wurtzite ZnS, at 6 GPa; DFT (PBEsol); softest optical mode frequency at q = 0 (negative if unstable) 61.74 cm⁻¹; direction-averaged lattice contribution to the thermal conductivity at room temperature 39.75 W/(m K); lattice thermal conductivity perpendicular to the c axis at room temperature 40.27 W/(m K); c-axis lattice thermal conductivity at room temperature 38.70 W/(m K); orientation-averaged phonon thermal conductivity at room temperature for isotopically pure material 46.22 W/(m K) [lab value: ZnS (F-43m) at ambient pressure: thermal conductivity 27 W/(m K) (300 K); ZnS (cubic, F-43m) at ambient pressure: thermal conductivity 0.27 W/(cm K) (300 K); ZnS (wurtzite, P63mc) at ambient pressure: thermal conductivity 27 W/(m K) (in the basal plane)]
rhombohedral PbNi(SeO4)2 (space group R-3, no. 148); r2SCAN+U; μ_Ni 1.73 μ_B
orthorhombic LiCN (space group Pnma, no. 62); PET-OMAD-S (machine-learned potential); bulk modulus K 7 GPa
Ca2ZnMoO6 (space group P21/c), at 300 K; DFT (r2SCAN); Λ_median of heat-carrying phonons 15 nm; median group speed of heat-conducting phonon modes 3.2 km/s; median τ of heat-carrying phonons 3.8 ps
monoclinic KCeSiS4 (space group P2_1/m, no. 11); r2SCAN+rVV10; μ_Ce 0.99 μ_B
rhombohedral Tl3F4 (space group R-3m, no. 166); DFT (r2SCAN); volume 23.4 A^3/atom
Sr2Rh3PdBi4 (space group P-4m2); r2SCAN+rVV10; EFG Vzz (Sr) -0.55 ×10²¹ V/m²; asymmetry parameter of the electric field gradient at Sr 0.32; magnitude of the Sr quadrupole coupling constant 4.05 MHz; highest ν_NQR(Sr) 0.669 MHz; EFG Vzz (Pd) 3.70 ×10²¹ V/m²; asymmetry parameter of the electric field gradient at Pd 0.00
tetragonal FeCoRh4Ga2 (space group P4/mmm, no. 123); DFT (r2SCAN); volume 13.2 A^3/atom
tetragonal Sr3HfGeO7 (space group I4mm, no. 107); hybrid DFT (HSE06); calculated electronic band gap 4.38 eV
rhombohedral TaV2MoO6 (space group R3, no. 146); r2SCAN+U; largest on-site spin moment (sphere-integrated) 2.11 μ_B
SrZnUO5 (space group C2/c); DFT (r2SCAN); ΔEf -2.93 eV/atom
Ti5P3O (space group P63/mcm); DFT (r2SCAN); bare Drude plasma energy 2.75 eV; minimum unscreened plasma energy over polarizations 2.31 eV; lowest plasmon frequency 19.25 eV; Q_LSP (−ε′/ε″) at 633 nm 0.41; solar absorptance of an opaque sample 40 %; fraction of daylight transmitted by a 10-nm-thick film 28 %
triclinic Cs2Al2O(AsO4)2 (space group P-1, no. 2), at 300 K; DFT (r2SCAN); size of cubic forces relative to harmonic forces in per cent for classical thermal motion 16
tetragonal Ga4Sn (space group I4/mmm, no. 139); DFT (r2SCAN); density of states at the Fermi level with spin-orbit coupling 0.37 per eV per atom
Ca1.25Sr0.75SiO4 (space group P2_1/c, no. 14), statistically disordered mixed crystal; hybrid DFT (HSE06); calculated SOC-corrected band gap 6.38 eV; calculated band gap bowing parameter 0.70 eV
orthorhombic Ti5TaRu6 (space group Immm, no. 71), (001) facet, 6.5 Å film; DFT (PBEsol); work function φ 4.65 eV
NiRhZn3 (space group Cmcm); DFT (r2SCAN); EFG Vzz (Ni) 0.57 ×10²¹ V/m²; asymmetry parameter of the electric field gradient at Ni 0.22; magnitude of the Ni quadrupole coupling constant 2.22 MHz; highest ν_NQR(Ni) 1.12 MHz; EFG Vzz (Rh) 0.55 ×10²¹ V/m²; asymmetry parameter of the electric field gradient at Rh 0.53
orthorhombic FrZnI3 (space group Cmc2_1, no. 36), at 300 K; r2SCAN+rVV10; frequency at which the normalised accumulated lattice thermal conductivity reaches 50% 18 cm⁻¹; frequency at which the normalised accumulated lattice thermal conductivity reaches 90% 69 cm⁻¹
hexagonal Hf2As (space group P-62m, no. 189), (10-10) facet, 18.7 Å film; DFT (r2SCAN); mean NN distance 2.734 Å; distance between the top and bottom atomic planes of the slab 17.20 Å; min. internuclear distance 2.644 Å
tetragonal NiPdCu4Zn6 (space group I4/mmm, no. 139); DFT (r2SCAN); electronic density of states near the Fermi level (within about 0.4 eV) 0.320 states/eV per atom
orthorhombic BaTeS3 (space group Pna2_1, no. 33); r2SCAN+rVV10 and r2SCAN; strongest infrared line wavenumber 311 cm⁻¹; intensity of the strongest IR band 404 km/mol; ΣI_IR 1822 km/mol; highest infrared-active longitudinal optical mode frequency 371 cm⁻¹
hexagonal SrAs (space group P-62m, no. 189); r2SCAN+SOC (remark: The undoped crystal's own electrons and holes change the coefficient by 10 μV/K or more up to 10¹⁸ per cm³ at 300 K, up to 10¹⁹ at 600 K and up to 10²⁰ at 900 K, and the second set's often at heavier doping and lower temperature too. Those values, of which some even have their sign reversed, hang on the gap, and on giving electrons and holes the same relaxation time. r2SCAN usually makes a gap too narrow. HSE06 gives these bands a gap of 0.55 eV); Seebeck tensor component Saa at room temperature without doping 165 μV K⁻¹; Seebeck tensor component Saa at 600 K without doping 155 μV K⁻¹; Seebeck tensor component Saa at 900 K without doping 174 μV K⁻¹; Seebeck tensor component Scc at room temperature without doping -409 μV K⁻¹; Seebeck tensor component Scc at 600 K without doping -291 μV K⁻¹; Seebeck tensor component Scc at 900 K without doping -258 μV K⁻¹
tetragonal Pt5CuAg2 (space group I4/mmm, no. 139); DFT (r2SCAN); bulk modulus K 199 GPa
monoclinic PtGe2Te2S2 (space group C2/m, no. 12), at 600 K; r2SCAN+rVV10; phonon thermal conductivity along the a axis 6.2 W/(m K); LTC along the b-axis 8.2 W/(m K); c-axis lattice thermal conductivity 2.0 W/(m K)